Computed values

[r2SCAN+rVV10] melt-quenched amorphous Si0.871C0.054N0.075:H (7 at.% H, density 2.258 g/cm³) (remark: a learned potential made the glass): vibrational specific heat (harmonic, T = 500 K) = 0.890 J/g·K, vibrational specific heat (harmonic, T = 600 K) = 0.922 J/g·K
[r2SCAN with HSE06 band edges] quartz-type aluminum arsenate, F replacing O, Wyckoff position 6c at (0.11, 0.7, 0.28): number of unpaired electrons in the +1 charge state = 0.00, number of unpaired electrons in the 0 charge state = 1, number of unpaired electrons in the -1 charge state = 0.00
[r2SCAN meta-GGA] Y6CoCu5 (Immm): 4d orbital population per Y atom (occupied states) = 2.3, occupied Y 4d band center relative to the Fermi level = -1.93 eV, 3d orbital population per Co atom (occupied states) = 7.8, occupied Co 3d band center relative to the Fermi level = -1.92 eV, 3d orbital population per Cu atom (occupied states) = 9.7, occupied Cu 3d band center relative to the Fermi level = -3.15 eV
[r2SCAN+rVV10] Ti(H2PO4)(PO4) (P21/c): E_exf per unit area = 37.4 meV Å⁻², per-atom exfoliation energy = 47 meV per atom, E_exf (unrelaxed layer) = 49.1 meV Å⁻², IE (monolayer) = 6.97 eV
[r2SCAN+rVV10] trigonal Ge1 In1 Se3 (P-31m), 300 K: median v_g (heat carriers, lowest-κ direction) = 1.4 km/s, median heat-carrier lifetime in the least thermally conductive direction = 50 ps
[r2SCAN meta-GGA] HfZrGe2O8 (I-4m2) (remark: without LO-TO splitting): highest-frequency Γ mode without LO–TO splitting = 915 cm^-1
[DFT (PBEsol)] tetragonal Al3 Co2 Fe2 Si1 (P4/mmm), under uniaxial strain of +2% in the [001] direction: spin polarization around the Fermi energy = -30.73 %, maximum site-projected spin moment = 0.442 Bohr magnetons, ΔE vs. the undeformed cell = 3.238 meV per atom, σ (uniaxial, tension positive) = 4.635 GPa
[r2SCAN meta-GGA] rhombohedral Al1 Ga1 Ge1 Mg1 (R3m): spectral reflectance R(λ) at 450 nm = 51 %, spectral reflectance R(λ) at 550 nm = 45 %, spectral reflectance R(λ) at 633 nm = 47 %, spectral reflectance R(λ) at 650 nm = 48 %
[PET-OMat-S (machine-learned potential)] cubic Fe1 Mn1 Zn2 (Fm-3m) (remark: doubtful: the cell is unstable against strain in DFT): elastic constant C11 = 76.23 GPa, elastic constant C12 = 108.9 GPa, elastic constant C44 = 93.50 GPa
[r2SCAN meta-GGA] tetragonal Cu1 P2 Sm1 (I4/mmm): nearest-neighbour bond length d(Cu–P) = 2.38 Å, distance between nearest phosphorus atoms = 2.66 Å, nearest-neighbour bond length d(Sm–P) = 2.92 Å
[r2SCAN meta-GGA] Ag3PS3 (R3c): E(VB) − E(VB−1) = 1.14 eV
[r2SCAN with spin–orbit coupling] tetragonal Ga1 In1 Te4 Zn1 (I-4), holes: Seebeck coefficient at 300 K and a carrier concentration of 1e+18 cm⁻³ = 403 μV K⁻¹, Seebeck coefficient at 300 K and a carrier concentration of 1e+19 cm⁻³ = 232 μV K⁻¹, Seebeck coefficient at 300 K and a carrier concentration of 1e+20 cm⁻³ = 119 μV K⁻¹, Seebeck coefficient at 300 K and a carrier concentration of 1e+21 cm⁻³ = 38 μV K⁻¹
[PBEsol+SOC] orthorhombic Na2 Pd3 (Immm): computed bandgap = 0.00 eV
[r2SCAN with HSE06 band edges] monoclinic Cu3 K1 Te2 (C2/m), F replacing Te, 4i site at (0.48, 0, 0.75), under the growth conditions most favorable for the defect: E_form (E_F at midgap) = 1.22 eV
[r2SCAN+rVV10] orthorhombic Ag2 Sb1 Te3 (Immm): 11 component of the elastic stiffness tensor in Voigt notation = 91.9 GPa, 12 component of the elastic stiffness tensor in Voigt notation = 34.5 GPa, 13 component of the elastic stiffness tensor in Voigt notation = 57.8 GPa, 22 component of the elastic stiffness tensor in Voigt notation = 128 GPa, 23 component of the elastic stiffness tensor in Voigt notation = 35.5 GPa, 33 component of the elastic stiffness tensor in Voigt notation = 85.7 GPa
[r2SCAN meta-GGA] monoclinic In5 Ti7 (C2/m): electronic density of states at the Fermi level N(E_F) = 0.71 per eV per atom
[r2SCAN meta-GGA] tetragonal B1 La1 Pt1 Rh2 (P4/mmm): real permittivity ε′ at 633 nm = 9.2, optical dielectric constant (imaginary part, 633 nm) = 27
[r2SCAN+rVV10] trigonal Ag1 Pd2 Se3 (P-3m1): G = 21 GPa, E-modulus = 58 GPa
[DFT-LDA] hexagonal Al6 Cu1 Rh1 (P-6m2): electronic DOS in a window of about ±0.2 eV centered on the Fermi energy = 0.357 states/eV per atom
[r2SCAN meta-GGA] rhombohedral La3 O6 Y1 (R-3): axial thermal expansivity (1/a)(da/dT) at 300 K = 7.8 ppm/K, α_b (300 K) = 7.8 ppm/K, linear thermal expansion coefficient along the c axis at 300 K = 6.4 ppm/K
[r2SCAN+rVV10] rhombohedral germanium phosphide (GeP) (R3m), 300 K: 3rd-order/2nd-order force ratio in percent for thermal displacements with classical statistics = 15, four-phonon share of heat-carrying phonon scattering in per cent = 8, percent of lattice heat conduction due to interband phonon tunneling = 0.00
[r2SCAN with HSE06 band edges] triclinic Hf2 N2 O1 (P1), N-site vacancy, 1a site at (0.74, 0.49, 0.95): ZPL (e⁻ capture at q = +3) = 1.68 eV, E_rel (e⁻ capture at q = +3) = 0.70 eV, average vibrational quantum for electron capture by a centre of charge +3 = 49 meV, Huang–Rhys factor (lower bound) for electron capture in the +3 charge state = 14.5, classical NMP barrier (e⁻ capture, initial charge state +3) = 0.34 eV, peak photon energy emitted if electron capture by the +3 charge state is radiative = 0.97 eV
[r2SCAN meta-GGA] ZnCrPa2O8 (C2/m): nearest-neighbour bond length d(Cr–O) = 1.83 Å, nearest-neighbour bond length d(Zn–O) = 1.87 Å, nearest-neighbour bond length d(Pa–O) = 2.11 Å
[r2SCAN meta-GGA] AgGa6Al2 (P-6m2): EFG tensor eigenvalue V_zz for Ag = 3.81 ×10²¹ V/m², η_Q(Ag) = 0.00, EFG tensor eigenvalue V_zz for Al = 0.70 ×10²¹ V/m², η_Q(Al) = 0.00, Al quadrupolar coupling constant C_Q (absolute value) = 2.47 MHz, max. NQR freq. (Al) = 0.740 MHz
[HSE06 with spin–orbit coupling] GeSn (Sn content 12.5%)/SiGe (Ge content 62.5%), strained to Ge (001): VBO (first layer − the second layer) = 0.473 eV, computed E_g(second layer) = 0.719 eV
[r2SCAN meta-GGA] orthorhombic S2 Sc5 Si2 (Cmce): bulk modulus = 94 GPa
[DFT-LDA] tetragonal Ag1 Co2 Zr2 (P4/mbm): formation energy per atom = -0.32 eV per atom
[HSE06 hybrid DFT] Cs2VBr4F2 (C2/m): computed bandgap = 2.42 eV
[r2SCAN shifted to the HSE06 gap with spin–orbit coupling] Bi(HSeO3)(SeO3) (Cc): principal index of refraction at λ = 589 nm with vibration direction 8° from c = 2.00, n_b(589 nm) = 2.00, refractive index at 589 nm for light polarized almost perpendicular to the bc plane = 2.14
[rev-vdW-DF2] hexagonal titanium diselenide (TiSe2) (P6_3mc), (0001) plane strained biaxially by -3%: average volume per atom = 21.1 Å³ per atom; vs experiment: unstrained TiSe2 (P-3m1): volume 21.80 Å³/atom (diffraction)
[r2SCAN meta-GGA] tetragonal Ca4 S5 Sn1 (I4/mmm): E(VB) − E(VB−1) = 2.81 eV
[r2SCAN meta-GGA] monoclinic Al1 Cu1 Y4 (C2/c): magnetic moment = 0.23 μB per atom